First-principles data

- AuBiPd2 (Fm-3m, no. 225), (110) surface plane: r²SCAN+rVV10 surface energy 1.07 J m⁻²
- MnSb2 (I4/mcm): PBEsol C33 141.8 GPa, C44 16.78 GPa, largest on-site spin moment 2.789 Bohr magnetons, Poisson's ratio (Voigt–Reuss–Hill average) 0.306, longitudinal wave velocity of the polycrystalline aggregate 3.663 km/s, transverse sound velocity v_t of the polycrystalline aggregate 1.936 km/s; vs experiment: MnSb2 (Pnnm): ordered moment 2.7 μB (for Mn, 4 K, powder neutron diffraction)
- PSi (P6_3/mmc, no. 194): the study of doping limits (r²SCAN+rVV10, against HSE06's band edges) p-type doping limit above the VBM -0.85 eV, n-type pinning energy below the CBM -1.10 eV, min(n-type doping limit below CBM, p-type doping limit above VBM) -1.10 eV
- CuInLu (P31m, no. 157): HSE06 DOS within ~0.4 eV of E_F 0.309 states/eV per atom
- La3PdPt3 (Imm2): r2SCAN volume-normalised absorption cross-section of a small spherical particle in water over 400–700 nm 12 μm²/μm³, volume-normalised absorption cross-section of a small spherical particle in water over 700–1350 nm 7.8 μm²/μm³
- Ga3Y2Zn (Pmm2, no. 25): r2SCAN ρ × λ (worst axis) 20.1 ×10⁻¹⁶ Ω m²
- AlNb6Rh (Pm-3, no. 200): r2SCAN 4d orbital population per Nb atom (occupied states) 4.2, occupied Nb 4d band center relative to the Fermi level -2.20 eV, 4d orbital population per Rh atom (occupied states) 8.1, occupied Rh 4d band center relative to the Fermi level -3.37 eV, 3p orbital population per Al atom (occupied states) 2.2, occupied Al 3p band center relative to the Fermi level -2.85 eV
- GaHfIrSc (P4mm, no. 99): r2SCAN mean net atomic charge of Sc from Bader analysis 1.53 e, mean net atomic charge of Hf from Bader analysis 1.52 e, mean net atomic charge of Ir from Bader analysis -1.96 e, mean net atomic charge of Ga from Bader analysis -1.09 e
- LiBaAs (P-6m2), Se on As's site, in the growth that favours it most: r²SCAN+rVV10 with HSE06 band edges formation energy at the VBM for charge state +1 -0.69 eV, formation energy at the VBM for charge state 0 0.52 eV
- non-crystalline indium-selenium-sulfur (8 at.% In, 56 at.% Se and 36 at.% S): r²SCAN with HSE06's shift (remark: a learned potential made the glass) n at 1550 nm 2.508
- CoSY2 (Cmcm, no. 63): r2SCAN relative change in magnetic moment per unit volumetric strain, (dM/M)/(dV/V) 0.91, bulk modulus −V(∂P/∂V) 80.3 GPa
- KGdSiSe4 (P21): r²SCAN+rVV10 shifted to the HSE06 gap static refractive index n(0) 2.31, high-frequency dielectric constant 5.33, n(589 nm) 2.43, long-wavelength birefringence 0.109, optical anisotropy Δn (589 nm) 0.140, Abbe value 14
- BaI6SrTl2 (R3, no. 146), +1.5% [0001] uniaxial strain: r2SCAN harmonic mean of the directional hole effective masses 0.967 mₑ, median energy of optical transitions 6.237 eV, E(ε) − E(0) 0.191 meV per atom, σ (uniaxial, tension positive) 0.096 GPa
- InLiO8Rh4 (F-43m, no. 216): r²SCAN + spin-orbit coupling (remark: The undoped crystal's own electrons and holes change the coefficient by 10 μV/K or more up to 10¹⁸ per cm³ at 600 K and up to 10²⁰ at 900 K, and the second set's often at heavier doping and lower temperature too. Those values, of which some even have their sign reversed, hang on the gap, and on giving electrons and holes the same relaxation time. r2SCAN usually makes a gap too narrow. HSE06 gives these bands a gap of 2.36 eV) thermopower S (undoped, T = 600 K) -685 uV/K, thermopower S (undoped, T = 900 K) -490 uV/K
- Cr2MgO6 (Amm2, no. 38): r²SCAN+U and HSE06 frequency of the strongest IR mode 550 1/cm, highest infrared intensity among the vibrational modes 2458 km/mol, sum of infrared (IR) band intensities 5900 km/mol, maximum polar LO phonon wavenumber 1115 1/cm
- Ba9In3N2 (P-3m1, no. 164): r2SCAN ρ_calc 4.95 g cm⁻³